First-principles data

Ho3(SeO3)4F (space group P6_3mc)
functional: HSE06
remark: 4f levels left out
theoretical band gap E_g: 5.44 eV

Hf3InN (space group Pm-3m)
functional: r2SCAN
theoretical band gap E_g: 0.00 eV

C12H19NOZn (space group P-1)
functional: HSE06
theoretical band gap E_g: 3.53 eV

Nb8Mo6O7 (space group P4/mmm)
functional: HSE06
theoretical band gap E_g: 0.00 eV

vacancy-ordered double perovskite Cs2PtCl6
functional: HSE06
theoretical band gap E_g: 3.31 eV
expt.: optical gap = 2.16 eV (powder)

γ-Si3N4 (space group Fd-3m), +1.5% uniaxial strain along [111]
functional: HSE06
theoretical band gap E_g: 4.64 eV
expt.: unstrained Si3N4 (Fd-3m): band gap = 4.85 eV (powder, soft X-ray emission and absorption)

magnesium zinc indium oxide MgZn2In2O6 (space group R3m), with the lattice vectors of CdZn2In2O6
functional: HSE06
theoretical band gap E_g: 2.21 eV

cobalt protactinium sulfide CoPa2S6 (space group P2_1/c)
functional: HSE06
theoretical band gap E_g: 1.06 eV

barium strontium oxide BaSrO2 (space group P4/mmm)
functional: HSE06
theoretical band gap E_g: 3.57 eV

intermetallic PdPt4 (space group Immm)
functional: HSE06
theoretical band gap E_g: 0.00 eV

orthoferrite TmFeO3
functional: HSE06
remark: 4f levels left out
theoretical band gap E_g: 3.67 eV

Ba4TiRuO8 (space group Cmmm), -1.5% uniaxial strain along [010]
functional: v2-sregTM
theoretical band gap E_g: 0.21 eV

platinum bromide PtBr (space group R-3m)
functional: HSE06
theoretical band gap E_g: 1.06 eV

tetragonal SrMoO4
functional: DD-RSH-CAM
theoretical band gap E_g: 7.07 eV

La3NpO6Cl3 (space group P63/m)
functional: HSE06
theoretical band gap E_g: 3.14 eV

intermetallic WRu8 (space group I4/mmm)
functional: HSE06
theoretical band gap E_g: 0.00 eV

CsRbHOBr (space group Cm)
functional: HSE06
remark: doubtful: the cells may differ in a second way, such as a distortion that only some of them made, so their differences needn't come from the stated change
theoretical band gap E_g: 4.67 eV

MnRhO4 (space group I41md)
functional: r2SCAN
theoretical band gap E_g: 0.11 eV

SrVHO2 (space group P4/mmm)
functional: HSE06
theoretical band gap E_g: 2.21 eV

platinum selenide Pt5Se4 (space group P2_1/c)
functional: HSE06
theoretical band gap E_g: 0.00 eV

cesium potassium beryllium antimonide Cs2K2BeSb2 (space group R-3m)
functional: HSE06
theoretical band gap E_g: 1.44 eV

LaBaO2Br (space group I4mm)
functional: PBEsol
remark: doubtful: two programs disagree under PBEsol
theoretical band gap E_g: 3.30 eV

lanthanum scandium oxide La17Sc15O48 (space group P-1)
functional: HSE06
theoretical band gap E_g: 5.76 eV

KAgC2N2 (space group R-3m), -3% uniaxial deformation along [1-100], cell otherwise fixed
functional: LDA
theoretical band gap E_g: 3.16 eV